crystal & space group & case & experiment & method & remark & result \\
\hline
rock-salt SrO & Fm-3m & +1% biaxial strain in the (111) plane, other dimensions held & unstrained SrO (Fm-3m): electron mass = 0.77 m_e (polaron, Hall mobility) & PBEsol+D3 & - & effective mass of electrons 0.49 m₀ \\
orthorhombic WTaN$_{2}$ & #44 & - & - & SevenNet-0 (machine-learned potential) & - & enthalpy of formation -0.55 eV per atom \\
Ti2RuMo & P4/mmm & - & - & PET-OMAD-S (machine-learned potential) & - & volume per atom 14.7 Å³/atom \\
trigonal AlGaN$_{2}$ & #156 & - & - & r²SCAN & - & computed E$_{g}$^dir 3.378 eV \\
rhombohedral Ba$_{2}$As & #166 & - & Ba2As (I4/mmm): volume = 38.07 Å³/atom (diffraction) & r²SCAN+rVV10 & - & volume per atom 50.4 Å³/atom \\
hexagonal AuLuGe & #186 & - & - & revPBE & doubtful & density of states within about 0.2 eV of the Fermi energy 0.136 states/eV per atom \\
Sr5Cd2Se7 & C2/m & - & - & r²SCAN+rVV10 & - & ρ 5.14 g/cm³; energy above the convex hull of competing phases 59 meV/atom; cohesive energy 4.09 eV per atom \\
(101) tetragonal YB$_{2}$C$_{2}$ surface & #127 & 5.8 Å slab & - & PBEsol & - & surface formation energy 2.15 J/m² \\
K2PdO2 & Immm & - & - & SevenNet-0 (machine-learned potential) & - & volume per atom 18.0 Å³/atom \\
fluorite-type SrCl2 & Fm-3m & at 3 GPa & SrCl2 (Fm-3m) at ambient pressure: band gap = 7.5 eV (Cl K and L2) & PBE & - & computed E$_{g}$^dir 5.494 eV \\
rhombohedral Li$_{2}$ThC$_{3}$N$_{6}$ & #167 & - & - & r²SCAN & - & ρ 3.88 g/cm³; cohesive energy 5.79 eV per atom \\
orthorhombic W$_{3}$Ta$_{3}$B$_{2}$P$_{4}$ & #38 & spin polarization neglected & - & PBE & - & enthalpy of formation -0.60 eV per atom \\
FeMoO4(OH) & C2/c & - & - & r²SCAN+U & - & ρ 3.78 g/cm³; energy above the convex hull of competing phases 0 meV/atom \\
L12 scandium trialuminide & - & (111) biaxial strain, ε$_{∥}$ = +2.4%, ε$_{⊥}$ = 0 & - & PBEsol & - & ⟨d$_{NN}$⟩ 2.902 Å; distance from scandium to the closest atom in its first coordination shell 2.902 Å; longest center-to-vertex distance in the Sc coordination polyhedron 2.948 Å \\
rhombohedral La$_{3}$CaP$_{2}$Se$_{2}$ & #166 & - & - & r²SCAN & - & volume per atom 27.7 Å³/atom \\
monoclinic TaHfSe$_{4}$ & #12 & - & - & optB88-vdW & - & density of states within about 0.2 eV of the Fermi energy 0.357 states/eV per atom \\